We ran r²SCAN on Rh2PdLi2O6 [C2/m, No. 12] and found that its calculated VBM–CBM gap is 0.7 eV. We ran LDA on BeHg2Te3 [Cmc21] and found that its calculated VBM–CBM gap is 0.5 eV. We ran AM05 on Sn2Ba4Sb5 [P2/m, No. 10] (constrained to the Ba4Sn2Bi5 lattice) and found that its calculated VBM–CBM gap is 0.0 eV. When ordered AgIn0.5Al0.5STe0.5Se0.5 [P1, No. 1] is calculated with HSE, the calculated VBM–CBM gap is 1.7 eV. We ran HSE on AgK4TeS2 [C2, No. 5] and found that its calculated VBM–CBM gap is 2.7 eV. When In2Hf2C [R-3m, No. 166] (under biaxial strain of +3% in the (0001) plane) is calculated with HSE12s, the calculated VBM–CBM gap is 0.0 eV. When ordered Mg0.75Zn0.25In3 [P4/mmm, No. 123] is calculated with r²SCAN, the calculated VBM–CBM gap is 0.0 eV. We ran r²SCAN on CuPd3Ca4 [Pmm2, No. 25] and found that its calculated VBM–CBM gap is 0.0 eV. We ran v2-sregTM on AlB2-type PuB2 [P6/mmm] (+2% uniaxial strain along [0001]) (remark: not the ground state) and found that its calculated VBM–CBM gap is 0.0 eV. When Cs4K2SbP [P-6m2] (+1% uniaxial strain along [0001]) is calculated with HSE, the calculated VBM–CBM gap is 0.7 eV. When ordered Nb2Ga0.5Al0.5C [P-6m2, No. 187] is calculated with r²SCAN, the calculated VBM–CBM gap is 0.0 eV. We ran HSE on MnRuSr2O6 [P4/mbm, No. 127] and found that its calculated VBM–CBM gap is 0.0 eV. When Ti2N2O [I4/mmm, No. 139] is calculated with HSE, the calculated VBM–CBM gap is 1.7 eV. As measured, FeOCl (Pmmn) has a band gap of 1.9 eV. When FeOCl [Pmmn, No. 59] is calculated with r2SCAN+U+rVV10, the calculated VBM–CBM gap is 2.1 eV. We ran SCAN+rVV10 on ordered Ag2Si0.5Ge0.5Se3 [Cm, No. 8] and found that its calculated VBM–CBM gap is 0.0 eV. When ZnBa2Sb2 [Cmc2_1, No. 36] is calculated with HSE, the calculated VBM–CBM gap is 0.8 eV. When TeSe2 [R-3m, No. 166] is calculated with LDA+SOC, the calculated VBM–CBM gap is 0.0 eV. When BiYO4 [I4_1/amd, No. 141] (constrained to the YVO4 lattice) is calculated with DD-r2SCANH, the calculated VBM–CBM gap is 3.1 eV. We ran r2SCAN+rVV10 on GaZn2Te4 [I-42m, No. 121] and found that its calculated VBM–CBM gap is 0.0 eV. In experiments on AlLaO3 (R-3c), the band gap is 5.6 eV (perovskite). When rhombohedral AlLaO3 is calculated with HSE, the calculated VBM–CBM gap is 5.3 eV. When C4H12N6O3 [P-1, No. 2] is calculated with r2SCAN+rVV10, the calculated VBM–CBM gap is 3.7 eV. When a (001) slab of CoPTe [P2_13, No. 198] (thickness t = 8.6 Å) is calculated with r²SCAN, the calculated VBM–CBM gap is 0.2 eV. In the lab, Mo2C (Pbcn) shows a band gap of 0 eV (alpha-Mo2C, orthorhombic, a metal, no gap). We ran r²SCAN on orthorhombic Mo2C and found that its calculated VBM–CBM gap is 0.0 eV. When Sn5Hf3C4S2O2 [Pm, No. 6] is calculated with GGA-PBEsol, the calculated VBM–CBM gap is 0.0 eV. When Al2InP2As [I-4m2, No. 119] is calculated with HSE, the calculated VBM–CBM gap is 2.2 eV. In the lab, In0.2Al0.8N (alloy, P63mc) shows a band gap of 4.44 eV (film, in the basal plane, 300 K, spectroscopic ellipsometry). We ran DD-r2SCANH with spin-orbit coupling on ordered In0.2Al0.8N [Cmc2_1, No. 36] and found that its calculated VBM–CBM gap is 4.9 eV. We ran r²SCAN on GaBeBO4 [I-4, No. 82] and found that its calculated VBM–CBM gap is 4.8 eV. When Ag3CuY2 [P4mm, No. 99] is calculated with r²SCAN, the calculated VBM–CBM gap is 0.0 eV. We ran mBEEF on Ag2CaTe2 [P-3m1, No. 164] and found that its calculated VBM–CBM gap is 1.5 eV. When IrRu5 [P-62m, No. 189] is calculated with r²SCAN, the calculated VBM–CBM gap is 0.0 eV. We ran HSE on Ga4Ta2Zr [I4/mmm, No. 139] and found that its calculated VBM–CBM gap is 0.0 eV. We ran r2SCAN+rVV10 on YPm2Cs3S6 [C2/m, No. 12] (remark: 4f levels left out) and found that its calculated VBM–CBM gap is 2.4 eV.